* KNa3Cl4 (Pm-3m): DFT-r2SCAN formation energy per atom -2.08 eV atom⁻¹
* F3 Mg1 Na1 (Im3̄, #204): DFT-r2SCAN formation energy per atom -3.50 eV atom⁻¹ [measured: F3 Mg1 Na1 (Pnma): formation enthalpy = -1702 kJ/mol, or -3.527 eV/atom (powder, 298 K, precipitation calorimetry)]
* Au1 F4 Na1 (P4/mbm, #127): DFT-PBEsol formation energy per atom -1.71 eV atom⁻¹
* Ba1 Sb3 (Pm3̄m, #221): r2SCAN+rVV10 formation energy per atom -0.50 eV atom⁻¹